{"formula": "Be2Mo (C14, P63/mmc, 12 atoms per cell)", "source": "experimental", "unit cell volume": "125.5 Å³, or 10.46 Å³ per atom"}
{"formula": "FeTiO3 (ilmenite, R-3, hexagonal axes, Z = 6)", "source": "experimental", "unit cell volume": "315.7 Å³, or 10.52 Å³ per atom"}
{"formula": "CeSi2Ru2 (I4/mmm, 10 atoms per cell, diffraction)", "source": "experimental", "unit cell volume": "171.5 Å³, or 17.15 Å³ per atom"}
{"formula": "RbAu (Pm-3m, Z = 1, diffraction)", "source": "experimental", "unit cell volume": "69.27 Å³, or 34.64 Å³ per atom"}
{"formula": "LaMg3 (cubic, Fm-3m, 16 atoms per cell)", "source": "experimental", "unit cell volume": "421 Å³, or 26.31 Å³ per atom"}
{"formula": "YbCuMo2O8 (Pbca, 96 atoms per cell, diffraction)", "source": "experimental", "unit cell volume": "1406 Å³, or 14.65 Å³ per atom"}
{"formula": "Fe3C (Pnma, 16 atoms per cell, 180 K, diffraction)", "source": "experimental", "unit cell volume": "154.8 Å³, or 9.68 Å³ per atom"}
{"formula": "Cr2B (CuAl2 type, I4/mcm, Z = 4)", "source": "experimental", "unit cell volume": "115.8 Å³, or 9.65 Å³ per atom"}
{"formula": "H9OsN7Cl2 (Pnma, Z = 4, diffraction)", "source": "experimental", "unit cell volume": "976.4 Å³, or 12.85 Å³ per atom"}
{"formula": "Y3Fe5O12 (garnet, Ia-3d, Z = 8, 298 K)", "source": "experimental", "unit cell volume": "1888 Å³, or 11.80 Å³ per atom"}
{"formula": "TiAlNi2 (Fm-3m, 16 atoms per cell)", "source": "experimental", "unit cell volume": "202.3 Å³, or 12.64 Å³ per atom"}
{"formula": "Fe2O3 (haematite, R-3c, hexagonal axes, Z = 6, 296 K, X-ray diffraction)", "source": "experimental", "unit cell volume": "302.4 Å³, or 10.08 Å³ per atom"}
{"formula": "AsPd2 (Cmc21, Z = 8)", "source": "experimental", "unit cell volume": "359.4 Å³, or 14.98 Å³ per atom"}
{"formula": "Mo4H8N2O13 (P-1, Z = 2, 295 K, diffraction)", "source": "experimental", "unit cell volume": "592.7 Å³, or 10.98 Å³ per atom"}
{"formula": "KHgI3 (Pna21, Z = 4, diffraction)", "source": "experimental", "unit cell volume": "936 Å³, or 46.80 Å³ per atom"}
{"formula": "Nd3Sn13Rh4 (Pm-3n, 40 atoms per cell, diffraction)", "source": "experimental", "unit cell volume": "905.6 Å³, or 22.64 Å³ per atom"}